Simulation summary

When YInN₂ [P-4m2] is calculated with GGA-PBEsol, the bulk modulus is 123 GPa.
When CoPtNi₂ [R3m] is calculated with GGA-PBEsol, the net magnetization is 0.83 μ_B/atom.
When 4H-gallium selenide is calculated with PBE0@PBE, the calculated energy gap is 2.16 eV. In experiments on GaSe (P63mc), the band gap is 3.0 eV (film, 2 layers, 77 K, scanning tunnelling spectroscopy).
We ran PET-OMAD-S (machine-learned potential) on ordered Sr₀.₂₅Ca₀.₇₅ [Pm-3m] and found that its V/N is 43.1 A^3/atom.
We ran PBEsol+DMFT at 600 K, paramagnetic on NaMn₇O₁₂ [Im-3] (double counting: following, kelvin: 600) and found that its energy gap from paramagnetic DMFT is 0.0 eV, its largest long-time local moment (z component, paramagnetic DMFT) is 3.9 Bohr magnetons and its largest unscreened (instantaneous) local moment along one axis within DMFT is 4.03 Bohr magnetons.
When SnICl [Pnma] is calculated with rev-vdW-DF2, the calculated direct gap E_g^dir is 2.31 eV.
We ran r²SCAN on BaIrBe₂ [P6/mmm] and found that its density is 6.99 g cm⁻³, its cohesion energy is 4.40 eV per atom and its N(E_F) is 0.58 per eV per atom.
We ran r²SCAN on PdAgSn₂ [P-3m1] and found that its ρ × λ (directional average) is 11.06 10⁻¹⁶ Ω m², its resistivity–mean free path product in the basal plane is 9.897 10⁻¹⁶ Ω m², its c-axis resistivity–mean free path product is 14.44 10⁻¹⁶ Ω m², its ν (Hill average) is 0.379, its longitudinal wave speed c_L in a polycrystal is 3.626 km/s and its polycrystalline transverse sound velocity is 1.602 km/s.
When Hf₂VN₃ [P-3m1] is calculated with LDA (remark: doubtful), the V/N is 10.1 A^3/atom.
We ran PBEsol on HSE06 bands + SOC on rock salt calcium selenide [Fm-3m] (+1.2% isotropic strain within the (001) plane) and found that its μ_n (directional avg., T = 300 K) is 68.36 cm²/Vs, its electron mobility μ_n (avg. in strained plane, T = 300 K) is 70.03 cm²/Vs, its 300 K electron mobility, perpendicular to the plane of strain is 65.02 cm²/Vs, its μ_p at room temperature (isotropic average) is 40.12 cm²/Vs, its ⟨μ_h⟩ in the strained plane (300 K) is 38.93 cm²/Vs and its hole mobility perpendicular to the strained plane at room temperature is 42.52 cm²/Vs.
When cesium hexachloromolybdate(IV) [I4/mmm] is calculated with r²SCAN+rVV10, the V/N is 29.3 A^3/atom. In experiments on Cs2MoCl6 (Fm-3m), the volume is 29.58 Å³/atom (293 K, diffraction).
We ran GGA-PBEsol on lanthanum yttrium oxide [P3m1] (remark: without LO-TO splitting) and found that its highest Γ-point phonon frequency is 492 cm⁻¹.